{"compound": "CsSn2I5", "space_group": "C2/m", "method": "r2SCAN+rVV10", "volume [Å³/atom]": 45.0}
{"compound": "Tl3GaSb4", "space_group": "P-43m", "method": "r2SCAN+rVV10", "volume [Å³/atom]": 34.5}
{"compound": "orthorhombic BaLaAlO4 (barium lanthanum aluminum oxide)", "space_group": "Imma", "method": "DFT (PBEsol)", "volume [Å³/atom]": 15.6}
{"compound": "rhombohedral silver(I) nitrate (AgNO3)", "space_group": "R-3c", "method": "DFT (r2SCAN)", "volume [Å³/atom]": 13.1, "measured": "AgNO3 (Pbca): volume = 12.97 Å³/atom (diffraction)"}